Crystal & Symmetry & Case & Functional & Volume [Å³ per atom] & lab value \\
\hline
Sr$_6$YCr(BO$_3$)$_6$ & R$\bar{3}$, No. 148 & - & r2SCAN+U & 12.3 & - \\
Zr7O8N4 & P1 & - & r2SCAN & 12.2 & - \\
intermetallic Nb$_5$Fe & P4/mmm, No. 123 & +0.8% biaxial strain in the (001) plane & MEAM (force field) & 16.9 & - \\
lanthanum ytterbium selenide LaYbSe$_3$ & Cmcm, No. 63 & - & r2SCAN+rVV10 & 26.8 & volume = 26.41 Å³/atom (diffraction) \\
hafnium iron platinum silicide HfFePtSi$_2$ & I$\bar{4}$m2, No. 119 & - & r2SCAN-L & 14.6 & - \\
diamond-cubic Ge & - & - & MS-PBEl & 23.1 & volume = 22.63 Å³/atom (298 K, diffraction) \\
CrNpO$_4$(OH)$_2$ & P$\bar{1}$, No. 2 & - & r2SCAN & 10.5 & - \\
cobalt nickel platinum nitride CoNi$_2$PtN & P4/mmm, No. 123 & - & r2SCAN & 10.8 & - \\
Cs2MgH4 & I4/mmm & -0.8% uniaxial strain along [100] & SevenNet-l3i5+D3(BJ) (machine-learned potential) & 18.9 & unstrained Cs2MgH4 (Pnma): volume = 23.59 Å³/atom (diffraction) \\
intermetallic CoNi & C2/m, No. 12 & - & r2SCAN & 10.6 & - \\
Cs2CrBr6 & Fm-3m & +1% uniaxial strain along [110] & optB88-vdW & 31.6 & - \\
YAl2N3 & Amm2 & - & PBEsol & 12.4 & - \\
MgGe(PO$_4$)$_2$ & C2/m, No. 12 & - & r2SCAN & 10.5 & - \\
C$_{16}$H$_{10}$HgN$_4$S$_4$ & C2, No. 5 & at 1 GPa & rVV10 & 11.5 & C16H10HgN4S4 (C2) at ambient pressure: volume = 12.51 Å³/atom (105 K, diffraction) \\
barium yttrium manganese oxide BaYMn$_2$O$_5$ & P4/mmm, No. 123 & - & r2SCAN+U & 13.1 & BaYMn2O5 (P4/nmm): volume = 13.08 Å³/atom (diffraction) \\
Ba$_2$CdPoO$_6$ & Fm$\bar{3}$m, No. 225 & - & r2SCAN & 15.6 & - \\